r2SCAN run on Cr4As3P in Pmm2 finished: calculated band gap = 0.00 eV
r2SCAN+rVV10 run on AcUHfS6 in P-31c finished: volume = 26.9 Å³ per atom
PET-MAD-S 1.6+D3(BJ) (machine-learned potential) run on CsNa2CuO2 in I4/mmm finished: lowest optical phonon at the zone centre (negative if imaginary) = 44.09 cm⁻¹
r2SCAN run on Y3Mg3Pt2Cu in P-62m finished: colour CIELAB (L*) = 83, colour CIELAB (a*) = -3, colour CIELAB (b*) = 7, colour CIELAB (C*) = 8
r2SCAN run on NiPt3 in R-3m finished: bulk modulus = 244 GPa
r2SCAN run on YAlH6 in R-3m finished: density = 3.00 g/cm³, energy above competing phases = 36 meV/atom, cohesive energy = 3.07 eV/atom
r2SCAN run on Mg2Ru5B4 in Pbam finished: elastic constant (C44) = 149 GPa, elastic constant (C55) = 141 GPa, elastic constant (C66) = 92.5 GPa
r2SCAN run on VCo2B4 in Immm finished: mean Bader charge (V) = 1.35 e, mean Bader charge (Co) = 0.24 e, mean Bader charge (B) = -0.46 e
r2SCAN run on MgBeSi2P4 in I-4 finished: hole mass (in the ab plane) = 0.66 m_e, hole mass (along c) = 0.63 m_e
r2SCAN+U run on Cu2Ta2O7 in P-1 (remark: the magnetic order is undecided) finished: largest atomic moment = 0.72 μB, magnetisation = 0.08 T, lead of parallel spins over the best other order = -2 meV per magnetic atom
r2SCAN + SOC run on AgSnAsTe3 in P2_1/m, p-type transport (remark: The undoped crystal's own electrons and holes change the coefficient by 10 μV/K or more up to 10¹⁹ per cm³ at 600 K and up to 10²⁰ at 900 K, and the second set's often at heavier doping and lower temperature too. Those values, of which some even have their sign reversed, hang on the gap, and on giving electrons and holes the same relaxation time. r2SCAN usually makes a gap too narrow. HSE06 gives these bands a gap of 0.54 eV) finished: highest power factor over relaxation time (300 K) = 19 ×10¹⁰ W/(m K² s), highest power factor over relaxation time (600 K) = 28 ×10¹⁰ W/(m K² s), highest power factor over relaxation time (900 K) = 35 ×10¹⁰ W/(m K² s)
r2SCAN+rVV10 run on non-crystalline Ta–Nb–Zr–O (17.3 at.% Ta, 9.5 at.% Nb, 2 at.% Zr and 71.1 at.% O) (remark: a learned potential made the glass) finished: harmonic heat capacity (500 K) = 0.410 J/(g K), harmonic heat capacity (600 K) = 0.425 J/(g K)
DD-r2SCANH run on Li3GaH6 in C2/m finished: calculated smallest direct gap = 4.191 eV
HSE06 + SOC run on YGaF6 in Fm-3m, p-type transport finished: Seebeck coefficient at 300 K (doping 1e+18 per cm³) = 823 μV/K, Seebeck coefficient at 300 K (doping 1e+19 per cm³) = 625 μV/K, Seebeck coefficient at 300 K (doping 1e+20 per cm³) = 426 μV/K, Seebeck coefficient at 300 K (doping 1e+21 per cm³) = 229 μV/K
r2SCAN with HSE06 band edges run on Ca2GeO4 in Pnma, Cl on O's site, site 8d at 0.16 0.54 0.28, in the growth that favours it most finished: formation energy with Fermi level at valence band top (charge +1) = -1.73 eV, formation energy with Fermi level at valence band top (charge 0) = 2.46 eV, formation energy with Fermi level at valence band top (charge -1) = 6.21 eV
r2SCAN+rVV10 run on I-42d CuAlSe2(101) on P63/mmc BN(0001) finished: work of separation = 0.22 J/m², shortest distance across = 3.30 Å, interface dipole = 0.06 eV
r2SCAN run on EuCu2 in Imma finished: field gradient Vzz (Eu) = -2.84 ×10²¹ V/m², field gradient's asymmetry (Eu) = 0.19, quadrupole coupling size (Eu) = 62.0 MHz, highest NQR line (Eu) = 18.5 MHz, field gradient Vzz (Cu) = 2.77 ×10²¹ V/m², field gradient's asymmetry (Cu) = 0.32
r2SCAN+U run on NiV2O6·4H2O in C2/c (remark: elastically unstable) finished: elastic constant (C11) = 82.0 GPa, elastic constant (C12) = 17.9 GPa, elastic constant (C13) = 27.1 GPa, elastic constant (C22) = 69.6 GPa, elastic constant (C23) = 10.3 GPa, elastic constant (C33) = 63.6 GPa
r2SCAN+D3 run on γ-cuprous bromide finished: electronic permittivity = 5.12 [measured: electronic permittivity 4.06]
r2SCAN shifted to the HSE06 gap run on Cs2W3O9(TeO3) in P63 finished: refractive index at long wavelengths = 2.05, electronic permittivity = 4.22, refractive index at 589 nm = 2.12, birefringence at long wavelengths = 0.018, birefringence at 589 nm = 0.028, Abbe number = 23
r2SCAN run on HfFe in Pm-3m finished: shear modulus = 84.8 GPa, Young's modulus = 216 GPa, Poisson ratio = 0.27, density = 12.7 g/cm³, hydrostatic bulk modulus = 157 GPa, universal anisotropy index = 0.20
r2SCAN run on EuNi9Ge4 in I4/mcm finished: mean Bader basin volume (Eu) = 18.0 Å³, mean Bader basin volume (Ni) = 11.9 Å³, mean Bader basin volume (Ge) = 14.2 Å³
HSE06 run on Li2SnTe3 in Cm, Cm ordering finished: density = 4.407 g/cm³, mean distance to the nearest neighbour = 2.675 Å, lattice constant a = 7.836 Å, lattice constant b = 13.66 Å, lattice constant c = 7.644 Å, β of the conventional cell = 108.3 °
r2SCAN run on Y2Pd2Ga in Immm finished: absorption of a small sphere in water (400 to 700 nm) = 26 μm²/μm³, absorption of a small sphere in water (700 to 1350 nm) = 5.4 μm²/μm³